Computed values

1. γ′-NiFe3N: PBEsol+DMFT Sommerfeld constant 119.30 mJ/(mol K²)
2. rhombohedral Ba-Mg-Ag-Ga compound BaMg2Ag2Ga2 (space group R-3m): r²SCAN hull distance 80 meV atom⁻¹, cohesion energy 2.70 eV atom⁻¹, electronic DOS g(EF) 0.57 per eV per atom, band-structure Sommerfeld coefficient γ_band 9.31 mJ/(mol K²), density ρ 5.51 g cm⁻³
3. amorphous La57Ti43 oxide: r2SCAN+rVV10 (remark: a learned potential made the glass) phonon entropy at 300 K 2.66 k_B per atom, ZPVE 61.8 meV atom⁻¹
4. orthorhombic Mg-Ir-In compound Mg2Ir2In (space group Immm): r²SCAN hull distance 66 meV atom⁻¹, cohesion energy 4.36 eV atom⁻¹, electronic DOS g(EF) 0.32 per eV per atom, band-structure Sommerfeld coefficient γ_band 3.75 mJ/(mol K²), density ρ 10.08 g cm⁻³, energy of formation including the spin-orbit interaction -0.333 eV atom⁻¹
5. Ba2CaCu2HgO6 (space group P4/mmm): r²SCAN vibrational entropy at 50 K 36 J/(mol K), vibrational entropy at 100 K 106 J/(mol K), vibrational entropy at 200 K 232 J/(mol K), vibrational entropy at 298 K 328 J/(mol K), vibrational entropy at 600 K 520 J/(mol K), vibrational entropy at 1000 K 668 J/(mol K)
6. orthorhombic ruthenium diboride (RuB2), biaxial ε∥ = -0.5%, (010) plane: PBEsol+DMFT Sommerfeld constant 1.413 mJ/(mol K²) [experiment: RuB2 (Pmmn): Sommerfeld coefficient 1.65 mJ/(mol K²) (from 0.085 to 3 K, from the heat capacity, on a polycrystal)]
7. Ti3Nb3Ge2Si (space group P-62m): r²SCAN hull distance 6 meV atom⁻¹, cohesion energy 5.75 eV atom⁻¹, electronic DOS g(EF) 0.53 per eV per atom, band-structure Sommerfeld coefficient γ_band 11.34 mJ/(mol K²), density ρ 6.77 g cm⁻³
8. tetragonal Cr2LaSi2C (space group P4/mmm), +1% uniaxial strain parallel to [001]: PBEsol+DMFT Sommerfeld constant 20.580 mJ/(mol K²)
9. orthorhombic NbCu3Se2Te2 (space group Cmm2): r²SCAN lowest zone-center optical phonon frequency (negative if imaginary) 53.31 1/cm, directionally averaged linear coefficient of thermal expansion (CTE) at 300 K 13.44 ppm/K, average Grüneisen parameter at 300 K 0.921, heat capacity Cp at 300 K 192.00 J/(mol K), S at 298.15 K 299.68 J/(mol K)
10. monoclinic NbHfS2Te2 (space group P2/m): PBEsol+DMFT Sommerfeld constant 9.918 mJ/(mol K²)
11. tetragonal Ta-Ir-Au compound Ta2Ir2Au (space group P4/mbm): r²SCAN hull distance 55 meV atom⁻¹, cohesion energy 7.18 eV atom⁻¹, electronic DOS g(EF) 0.55 per eV per atom, band-structure Sommerfeld coefficient γ_band 6.45 mJ/(mol K²), density ρ 18.55 g cm⁻³, energy of formation including the spin-orbit interaction -0.477 eV atom⁻¹
12. rhombohedral Cs2NaGaF6 (cesium sodium gallium fluoride) (space group R-3m): r²SCAN vibrational entropy at 50 K 40 J/(mol K), vibrational entropy at 100 K 108 J/(mol K), vibrational entropy at 200 K 223 J/(mol K), vibrational entropy at 298 K 307 J/(mol K), vibrational entropy at 600 K 470 J/(mol K), vibrational entropy at 1000 K 595 J/(mol K)
13. Ca2GaSi3 (space group Imm2): r2SCAN, harmonic first phonon band gap edge ratio from r2SCAN (upper/lower, 1 when there is no gap) 1.06, ZPVE (r²SCAN) 39.2 meV atom⁻¹, S_vib(298 K, r2SCAN) 173.4 J/(mol K)
14. amorphous Fe-P-Nb alloy (17 at.% P and 12 at.% Nb, balance Fe): r²SCAN (remark: a learned potential made the glass) phonon entropy at 300 K 3.50 k_B per atom, ZPVE 38.6 meV atom⁻¹
15. tetragonal ordered Hf0.5Ti0.5CoIrGa (space group P-4m2): r²SCAN hull distance 0.0 meV atom⁻¹, cohesion energy 5.76 eV atom⁻¹, electronic DOS g(EF) 0.30 per eV per atom, band-structure Sommerfeld coefficient γ_band 2.80 mJ/(mol K²), density ρ 12.7 g cm⁻³, energy of formation including the spin-orbit interaction -0.704 eV atom⁻¹
16. hexagonal Zr2FeSi3 (zirconium iron silicide) (space group P63/mmc): PBEsol+DMFT Sommerfeld constant 11.820 mJ/(mol K²)
17. orthorhombic Y-Pd-In compound Y2Pd2In (space group Cmmm): r²SCAN hull distance 26 meV atom⁻¹, cohesion energy 4.66 eV atom⁻¹, electronic DOS g(EF) 0.46 per eV per atom, band-structure Sommerfeld coefficient γ_band 5.45 mJ/(mol K²), density ρ 7.45 g cm⁻³
18. Cs2HgI (space group Cmcm): r2SCAN+rVV10 hull distance 58 meV atom⁻¹, cohesion energy 1.90 eV atom⁻¹, electronic DOS g(EF) 0.45 per eV per atom, band-structure Sommerfeld coefficient γ_band 4.20 mJ/(mol K²), density ρ 4.68 g cm⁻³, energy of formation including the spin-orbit interaction -0.967 eV atom⁻¹
19. full-Heusler AlFe2Ta: PBEsol lowest zone-center optical phonon frequency (negative if imaginary) 216.0 1/cm, directionally averaged linear coefficient of thermal expansion (CTE) at 300 K 6.286 ppm/K, average Grüneisen parameter at 300 K 1.551, heat capacity Cp at 300 K 88.52 J/(mol K), S at 298.15 K 93.44 J/(mol K)
20. tetragonal La2Rh4CuP3 (lanthanum rhodium copper phosphide) (space group P-4m2): r²SCAN hull distance 50 meV atom⁻¹, cohesion energy 5.44 eV atom⁻¹, electronic DOS g(EF) 0.42 per eV per atom, band-structure Sommerfeld coefficient γ_band 10.0 mJ/(mol K²), density ρ 8.31 g cm⁻³
21. orthorhombic ordered Hf1.5Zr0.5Co (space group Pmc21): r²SCAN hull distance 68 meV atom⁻¹, cohesion energy 5.92 eV atom⁻¹, electronic DOS g(EF) 0.76 per eV per atom, band-structure Sommerfeld coefficient γ_band 5.37 mJ/(mol K²), density ρ 11.4 g cm⁻³, energy of formation including the spin-orbit interaction -0.222 eV atom⁻¹
22. tetragonal Ru-Ir-Ga compound RuIrGa2 (space group P4/mmm): r²SCAN directionally averaged linear coefficient of thermal expansion (CTE) at 300 K 9.924 ppm/K, average Grüneisen parameter at 300 K 2.471, heat capacity Cp at 300 K 97.24 J/(mol K), S at 298.15 K 132.92 J/(mol K)
23. tetragonal ordered NiGa0.5Al0.5 (space group P4/mmm): r²SCAN hull distance 17 meV atom⁻¹, cohesion energy 4.46 eV atom⁻¹, electronic DOS g(EF) 0.40 per eV per atom, band-structure Sommerfeld coefficient γ_band 1.88 mJ/(mol K²), density ρ 7.52 g cm⁻³
24. K4Ag4BrF15 (space group Cm): a learned potential, harmonic, at constant volume, without any electrons' part, on a structure that the potential relaxed and DFT didn't harmonic phonon heat capacity at 298 K calculated with a machine-learned potential 516 J/(mol K)